Simulation summary

Task: estimate the r2SCAN meta-GGA result for cubic BAs (at 6 GPa).
Answer: conduction-band effective mass 0.28 m_0

Q: What does a learned potential, quasi-harmonic to first order, on a structure that the potential relaxed and DFT didn't give for Li5Pt6P6 (Im-3m)?
A: The average linear thermal expansion coefficient at 300 K (machine-learning potential) is 11.0 10⁻⁶/K, the linear thermal expansivity α averaged over 300–1000 K with a machine-learned force field is 12.0 10⁻⁶/K, the average Grüneisen parameter at 300 K from a machine-learning potential is 1.31, the thermal pressure coefficient αK_T at 300 K (MLIP) is 3.27 MPa/K, the a-axis CTE at 300 K (MLIP) is 11.0 10⁻⁶/K and the α_b (300 K, MLIP) is 11.0 10⁻⁶/K.

Q: What does r2SCAN meta-GGA give for fluorite-type PtAl2?
A: The softest optical mode frequency at q = 0 (negative if unstable) is 237.7 cm-1, the λ is 0.432 and the mean free path l_e of conduction electrons at 300 K is 13.22 nm.

Task: estimate the HSE06 hybrid DFT result for ScInSi2O7 (C2).
Answer: theoretical band gap 5.48 eV

Task: estimate the HSE06 hybrid DFT result for Tl3SeF (P21/m).
Answer: theoretical band gap 1.01 eV

Q: What does PET-OMat-S (machine-learned potential) give for Ta2AsP (Pc)?
A: The θ_D from the mean sound velocity is 390.3 K.

Q: What does PBE+D4 give for A7 Sb (-2.25% biaxial strain in the (10-10) plane) (remark: doubtful: the k-mesh, or the interpolation on it, may be too coarse)?
A: The density of states N(E) averaged over approximately E_F ± 0.2 eV is 0.125 states/eV per atom.

Task: estimate the DFT-LDA result for defect chalcopyrite ZnGa2S4 (on the lattice of CdGa2S4).
Answer: conduction-band effective mass 0.20 m_0

Task: estimate the r2SCAN linear response, mean field result for KPdF3 (Pm-3m).
Answer: molecular-field Néel point from a linear-response calculation 1102 K

Q: What does HSE06 hybrid DFT give for Sr2BN2Cl (Pnma)?
A: The theoretical band gap is 3.95 eV.

Task: estimate the LDA (VWN) result for NaCl-type KI (at 1 GPa).
Answer: theoretical band gap 3.83 eV
When KI (rocksalt, Fm-3m) at ambient pressure is measured, the band gap is 6.0 eV.

Task: estimate the r2SCAN meta-GGA result for CuGe4P3 (Pmm2).
Answer: volume per atom 20.0 Å³/atom

Task: estimate the r2SCAN meta-GGA result for UTi2H6 (R3).
Answer: magnetic moment 0.27 μB per atom

Q: What does r2SCAN meta-GGA give for Y6Pd2Sn (Immm)?
A: The volume per atom is 27.1 Å³/atom.

Task: estimate the r2SCAN meta-GGA result for FeInN2 (Pna21).
Answer: density 6.20 g/cc, ΔE vs. competing phases 46 meV per atom and E_coh per atom 4.23 eV/atom

Task: estimate the PET-OMAD-S (machine-learned potential) result for Li7Mg (P-6m2).
Answer: G_VRH 3.61 GPa, E_VRH 10.01 GPa, highest zone-center phonon frequency of the computed cell 327.8 cm-1, ΔE_mix vs. P63/mmc Mg and P63/mmc Li -10.60 meV per atom, Poisson's ratio ν_H in the Hill approximation 0.388 and polycrystalline longitudinal elastic wave velocity v_l 5.126 km/s

Q: What does r2SCAN meta-GGA give for TaNbN (P4/nmm)?
A: The density of states N(E) averaged over approximately E_F ± 0.2 eV is 0.546 states/eV per atom.

Task: estimate the r2SCAN meta-GGA result for BiAu3F6 (Im-3m).
Answer: density 5.01 g/cc and E_coh per atom 3.00 eV/atom

Q: What does DFT (PBE) give for YZrGe2 (Amm2)?
A: The density is 6.50 g/cc, the ΔE vs. competing phases is 44 meV per atom, the E_coh per atom is 5.28 eV/atom and the density of states at the Fermi energy is 0.40 per eV per atom.

Q: What does r2SCAN meta-GGA give for Fe3VO6 (Pna21)?
A: The density is 4.97 g/cc, the ΔE vs. competing phases is 33 meV per atom and the E_coh per atom is 5.48 eV/atom.

Task: estimate the DFT (PBEsol) result for alpha-Ta2C (P-3m1).
Answer: phonon-limited basal-plane resistivity at 300 K 15.96 μΩ-cm, phonon contribution to the c-axis resistivity at 300 K 12.96 μΩ-cm, λ 0.180 and mean free path l_e of conduction electrons at 300 K 17.77 nm
In the lab, it shows a resistivity of 49 μΩ cm (293 K).

Task: estimate the r2SCAN meta-GGA result for Rb2KTaSe4 (Fddd).
Answer: density 3.72 g/cc and E_coh per atom 3.84 eV/atom

Task: estimate the PET-OMAD-S (machine-learned potential) result for scheelite-type PbWO4 (I41/a).
Answer: G_VRH 23.05 GPa, E_VRH 62.32 GPa, elastic stiffness c11 106.5 GPa, elastic stiffness c12 68.68 GPa, elastic stiffness c13 50.12 GPa and elastic stiffness c33 89.03 GPa

Task: estimate the r2SCAN meta-GGA result for NiSi2 (Fm-3m) (-1.5% uniaxial strain along [001]).
Answer: volume per atom 13.0 Å³/atom
Measurements on unstrained NiSi2 (Fm-3m) find a volume of 13.17 Å³/atom (diffraction).